Reported measurements

- CuGaTe2 (I-42d, 16 atoms per cell, experimental value quoted from Hahn et al.): cell volume (lab-measured) 427.3 Å³
- C10H8N2OS2 (P-1, 46 atoms per cell, 293 K, diffraction): cell volume (lab-measured) 519.5 Å³
- YbAl3Pd2 (P6/mmm, Z = 3, 90 K, diffraction): cell volume (lab-measured) 314.9 Å³
- BCl3 (BCl3 type, P63/m, 8 atoms per cell, 90 K): cell volume (lab-measured) 215.6 Å³